Computed values

compound, symmetry, system, method, remark, average volume per atom [A^3/atom], experiment
CdI2-type TiTe2, -, "ε_[11-20] = -1%, uniaxial", rVV10, -, 27.8, unstrained TiTe2 (P-3m1): volume = 26.76 Å³/atom (diffraction)
ordered Cd0.25Hg0.25Zn0.5Se, No. 82, -, HSE06, -, 26.0, -
La4SnBiN, No. 63, -, r2SCAN+rVV10, -, 30.2, -
C9H15N3O6S, No. 2, -, r2SCAN+rVV10, -, 8.6, -
SrHfxZr1−xO3 (x = 0.25), No. 140, chemically disordered alloy, r²SCAN, "The cell didn't keep the structure that is given, since the atoms of one kind of site moved 0.36 Å together, so its values are those of a distorted form", 13.9, -
KNaCdSn, No. 216, -, PBEsol, -, 26.5, -
CaCu4As2, No. 166, -, rev-vdW-DF2, -, 15.9, -
TaNb2Sb3, No. 44, at 1.5 GPa, HSE06, -, 20.6, -
YScMg4, No. 12, -, r²SCAN, -, 24.5, -
SrMgZn2F8, No. 65, (001) plane strained biaxially by +2.4%, r²SCAN, -, 13.4, -
CrS, No. 194, -, LDA, not the ground state; doubtful: it relaxed to a cell whose proportions differ from the given one's by over 8%, 12.0, volume = 14.81 Å³/atom (diffraction)
Ti3Sn, No. 221, -, rev-vdW-DF2, -, 17.7, -
BaYAgTeSe2, No. 63, -, r2SCAN+rVV10, -, 29.2, -
NaAlTiSe4, No. 82, -, SevenNet-l3i5+D3(BJ) (machine-learned potential), -, 27.2, -
SbGaSeTe2, R3m, at 2 GPa, r2SCAN+rVV10, -, 26.8, -
Ca3PbF8, Pm-3m, +1.6% biaxial strain in the (001) plane, PBEsol, -, 14.6, -
Sc2VN3, C2/m, -, r²SCAN, -, 10.4, -
In4P2BiSb, No. 25, "ε_[100] = -1%, uniaxial", MACE-MPA-0+D3(BJ) (machine-learned potential), -, 30.9, -
NbMoPd, No. 129, -, HSE06, -, 16.0, -
VWMn2, No. 123, -, r²SCAN, -, 13.4, -
Ag2AuPSe4, No. 82, -, r2SCAN+rVV10, -, 24.5, -
Sr29Ac2O32, No. 12, -, r²SCAN, -, 17.6, -
InGaSe, No. 139, -, r2SCAN+rVV10, -, 24.4, -
K2AcSbTe4, No. 10, -, BLYP, -, 42.4, -